Au6ZnIn [P4/mmm] | r2SCAN | mean Au Bader volume 18.9 Å³ | mean Zn Bader volume 11.7 Å³ | mean In Bader volume 15.4 Å³
potassium metavanadate (KVO3) [P21/m, monoclinic] | HSE06 | calculated E_g (direct) 4.11 eV | calculated band gap including spin-orbit coupling 4.08 eV; vs measured: KVO3 (Pbcm): band gap = 3.1 eV (powder, 295 K, diffuse reflectance)
Bi3SbPo2Te4 [R-3m, rhombohedral] | r2SCAN+rVV10 | net magnetization 0.0 Bohr magnetons per atom
monoclinic HfO2 [P21/c], Ba on Hf's site next to In on Hf's site | r2SCAN (remark: the host may rearrange around Ba_Hf–In_Hf(-1); the host may rearrange around Ba_Hf(0)) | complex binding energy for (Ba_Hf-In_Hf) (q = -1) formed from Ba_Hf (q = 0) + In_Hf (q = -1) (positive if bound) 0.87 eV
C14H26CuO20S2 [P-1] | HSE06 | calculated E_g (direct) 3.50 eV
black dioptase (copper metasilicate) [R-3, rhombohedral], (10-11)-oriented surface, terminated by Cu over 2 O | r2SCAN | bulk CBM minus lowest unoccupied surface-state energy 0.62 eV | mean of the two principal surface stresses (tension positive) 0.2 N/m
sodium cuprate(III) (NaCuO2) [Cmcm, orthorhombic] | r2SCAN+U | ΔE vs. competing phases 12 meV atom⁻¹
K4Fe4(PO4)5 [Cc, monoclinic] | r2SCAN+U | number of 2p electrons per oxygen atom in filled states 5.1 | mean energy of the filled oxygen 2p states measured from the valence band edge -4.76 eV